Within r2SCAN+rVV10, AuSn2Bi in R3m is found to have an interband ε2 (0.5 eV) of 107, an interband ε2 (0.75 eV) of 84, an interband ε2 (1 eV) of 53, an interband ε2 (1.25 eV) of 43, an interband ε2 (1.5 eV) of 28 and an interband ε2 (2 eV) of 17. Within r2SCAN+rVV10, PbInSnBr5 in C2/c is found to have an energy above hull of 83 meV/atom, a cohesive energy of 2.90 eV/atom, a density of 4.73 g/cm³ and a formation energy with spin-orbit coupling of -0.776 eV/atom. Within r2SCAN+D3(BJ), Hg2AtBr3 in Cm is found to have a density of 6.712 g/cm³, a mean distance to the nearest neighbour of 2.539 Å, a lattice constant a of 26.97 Å, a lattice constant b of 4.587 Å, a lattice constant c of 7.048 Å and a β of the conventional cell of 105.1 °. Within r²SCAN, Ta4SiC2P in P-6m2 is found to have a mean Bader charge (Ta) of 1.58 e, a mean Bader charge (Si) of -1.00 e, a mean Bader charge (C) of -1.98 e and a mean Bader charge (P) of -1.37 e. Within r²SCAN, NbFe2Ru in F-43m is found to have a bulk modulus of 211 GPa. The (10-14) surface of dolomite (CaMg(CO3)2) (top layer O, then O and CaMgC2O2, from the bulk band edges) was studied in r²SCAN, where its surface ionization energy equals 6.99 eV. NiSiO3 in R-3 was studied in HSE06, on the structure from r2SCAN+U, of the electrons alone, at long wavelengths, where its birefringence equals 0.056 and its refractive index equals 1.920. Within r²SCAN, La6CoRhIr2 in R3 is found to have a states at the Fermi level of 0.48 per eV per atom. Within HSE, the (10-11) surface of Mg6PtAg2 in P-3m1 (14.7 Å thin film) is found to have a work function of 3.38 eV. Within r2SCAN+U, LaCr3O6 in C2/m (temperature: 600) (remark: without scattering by spins) is found to have a lattice thermal conductivity in its best direction at 600 K by the Boltzmann equation in r2SCAN+U of 11.74 W/(m K), a mean lattice thermal conductivity with one isotope of each element at 600 K by the Boltzmann equation in r2SCAN+U of 8.87 W/(m K), a lattice thermal conductivity along a at 600 K by the Boltzmann equation in r2SCAN+U of 11.74 W/(m K), a lattice thermal conductivity along b at 600 K by the Boltzmann equation in r2SCAN+U of 8.90 W/(m K) and a lattice thermal conductivity along c at 600 K by the Boltzmann equation in r2SCAN+U of 6.17 W/(m K). CsOsF6 in R-3m was studied in HSE (remark: without LO-TO splitting), where its highest zone-center phonon frequency equals 693 cm-1. a WS2/W0.5Mo0.5Se2 van der Waals heterostructure was studied in r2SCAN+rVV10 with HSE06 band edges (remark: this method failed a lab check: barrier for holes), where its hole barrier from the lower sheet into the upper equals 0.400 eV. Within HSE, Mn2CoGa in F-43m (+2.4% isotropic strain within the (001) plane) is found to have a calculated band gap of 0.00 eV. In experiments on unstrained Mn2CoGa (F-43m), the band gap is 0 eV (metallic, no gap). Within mBEEF, hexagonal ZrO (under 20 GPa pressure) is found to have a volume of 11.8 Å³/atom. As measured, ZrO (Fm-3m) at ambient pressure has a volume of 12.33 Å³/atom (diffraction). AgZn7Al12 in R-3 was studied in r²SCAN, where its states at the Fermi level per eV per atom of its element (Ag 4d) equals 0.066, its states at the Fermi level per eV per atom of its element (Zn 3d) equals 0.016 and its states at the Fermi level per eV per atom of its element (Al 3p) equals 0.32. Ba4SeTe3 in Pmmm was studied in r²SCAN, where its lowest optical phonon at the zone centre (negative if imaginary) equals 44.15 cm⁻¹, its mean electronic relative permittivity equals 5.193 and its long-wavelength refractive index (mean over directions) equals 2.279. Within r²SCAN, Sr2PdPt4In3 in P-4m2 is found to have a volume of 21.9 Å³/atom. V6Mo3Cr in P21/m was studied in r²SCAN, where its electrons per atom (filled shells, V 3d) equals 3.9, its band centre from the Fermi level (filled shells, V 3d) equals -1.58 eV, its electrons per atom (filled shells, Mo 4d) equals 5.4, its band centre from the Fermi level (filled shells, Mo 4d) equals -2.22 eV, its electrons per atom (filled shells, Cr 3d) equals 5.1 and its band centre from the Fermi level (filled shells, Cr 3d) equals -1.72 eV. Within r²SCAN, NaLiHSiB3O8 in P21/c is found to have a lattice constant a of 6.743 Å, a lattice constant b of 13.808 Å, a lattice constant c of 7.671 Å and a cell angle β of 124.17 degrees. orthorhombic LaScO3 in Pnma was studied in vdW-DF3-opt2, where its formation energy equals -3.77 eV/atom. Within B3LYP, PbFeO(BO3) in Pnma is found to have a formation energy of -1.98 eV/atom. Within HSE, BaSrMnO4 in I4mm is found to have a sizes of the largest moments within atomic spheres (Mn) of 2.63 μB. Within r2SCAN+rVV10 with HSE06 band edges, Ia-3 Lu2O3(110) with a Fm-3m Rh(110) overlayer (remark: this method failed a lab check: a barrier's change between two metals on one substrate) is found to have an electron barrier of 2.39 eV and a hole barrier of 3.33 eV. Within r²SCAN, Sc3Ge2 in P4/mbm is found to have an electron phonon coupling lambda of 0.50, a three lowest branches share of lambda of 19 %, a superconducting temperature of 1.4 K, a superconducting temperature anisotropic of 2.8 K, a superconducting temperature by McMillan's formula of 1.6 K and a superconducting temperature by Allen and Dynes formula of 1.6 K.